| compound | space group | case | functional | remark | result | lab value |
|---|---|---|---|---|---|---|
| Hg$_{3}$In$_{2}$Se$_{5}$I$_{2}$ | P1 | - | r²SCAN | - | ε$_{elec}$ from r2SCAN 7.37 | - |
| ordered NaLiPS$_{3}$ | C2/m | - | r²SCAN | - | density 2.05 g/cm³; ΔE vs. competing phases 18 meV atom⁻¹; atomisation energy per atom 3.48 eV atom⁻¹ | - |
| TiNbCu$_{2}$ | P$\bar{6}$m2 | - | r²SCAN | doubtful | average Fermi velocity 2.718 10⁵ m/s | - |
| LaZnSbO | P4/nmm | - | r2SCAN+rVV10 | - | calculated minimum direct band gap 0.18 eV | - |
| KPtIO$_{6}$ | P312 | - | HSE | - | calculated minimum direct band gap 3.93 eV | - |
| ordered Cd$_{0.5}$Zn$_{0.5}$O | P3m1 | +1.5% biaxial strain in the (0001) plane | SevenNet-0+D3(BJ) (machine-learned potential) | - | energy relative to the unstrained structure 2.658 meV atom⁻¹; average in-plane normal stress (+ tensile, − compressive) 1.977 GPa | - |
| scheelite-type LuVO$_{4}$ | I4$_{1}$/a | - | r2SCAN+rVV10 | - | density 7.17 g/cm³; ΔE vs. competing phases -196 meV atom⁻¹; atomisation energy per atom 6.77 eV atom⁻¹ | LuVO4 (zircon-type, I41/amd): density = 6.266 g/cm³ (single crystal, 296 K, X-ray density, single-crystal X-ray diffraction) |
| cubic Cs2AgInCl6 | - | - | r2SCAN+rVV10 | - | formation energy from the elements -1.75 eV atom⁻¹ | - |
| InBP2 | P-4m2 | - | GGA-PBEsol | doubtful | DOS near E$_{F}$ (about ±0.2 eV) 0.023 states/eV per atom | - |
| Mo$_{2}$N | P4$_{2}$/mnm | - | GGA-PBEsol | - | min. optical phonon freq. at Γ (imag. as negative) -97.53 cm^-1 | - |
| ordered Cs$_{0.5}$Li$_{0.5}$HgBr$_{3}$ | I4/mcm | - | r2SCAN+rVV10 | - | net magnetization 0.00 μ_B/atom | - |
| YMgCoH$_{6}$ | F$\bar{4}$3m | - | r²SCAN | - | net magnetization 0.00 μ_B/atom | - |
| NbPt3 | Pmmn | - | r²SCAN | - | V/N 15.6 Å³ per atom | NbPt3 (P21/m): volume = 15.35 Å³/atom (diffraction) |
| ZnBeO2 | Pna21 | - | GGA-PBE | - | density 4.75 g/cm³; ΔE vs. competing phases 33 meV atom⁻¹; atomisation energy per atom 4.82 eV atom⁻¹ | - |
| Ni3SnIn2 | P-6m2 | - | GGA-PBEsol | - | basal-plane ρλ 21.04 10⁻¹⁶ Ω m²; c-axis resistivity–mean free path product 7.184 10⁻¹⁶ Ω m²; VRH Poisson's ratio 0.296; aggregate compressional wave velocity V$_{P}$ 4.841 km/s; transverse sound velocity v$_{t}$ of the polycrystalline aggregate 2.607 km/s; Debye temperature Θ$_{D}$ from the average sound velocity 338.6 K | - |
| Cs$_{2}$GeI$_{4}$ | Cmcm | - | GGA-PBE | - | minimum directional electron effective mass 0.07 m₀; electron density-of-states effective mass 1.05 m₀; energy separation to the next conduction band at the CBM 0.29 eV; closest approach in energy of the next band to the lowest conduction band in the vicinity of the CBM 0.16 eV; m$_{h}$* along the lightest direction 0.16 m₀; DOS effective mass m$_{d}$* for holes 2.00 m₀ | - |